Calculations on LaAgAl2 (P4/nmm) with optB88-vdW (remark: without LO-TO splitting) yield an ω_max(Γ) of 220 cm-1.

Calculations on hexagonal delafossite ScCuO2 with HSE06 hybrid DFT yield a calculated smallest valence-to-conduction band gap at the same k-point of 3.763 eV. As measured, ScCuO2 (3-layer polytype, R-3m) has an optical gap of 3.88 eV (powder, UV-vis absorption spectra).

Calculations on TaWGe (P3m1) with r2SCAN meta-GGA yield an E_f of 0.33 eV atom⁻¹.

Calculations on titanium dioxide(B) (C2/m) with HSE06 hybrid DFT yield a calculated smallest valence-to-conduction band separation at the same k-point of 4.65 eV, a crystallographic density Dx of 3.75 g/cm3 and a decomposition energy ΔEd (compound minus competing phases) of -159 meV/atom. As measured, it has a density of 3.73 g/cm³ (TiO2(B), monoclinic). As measured, TiO2 (anatase, I41/amd) has a smallest direct gap of 3.5 eV.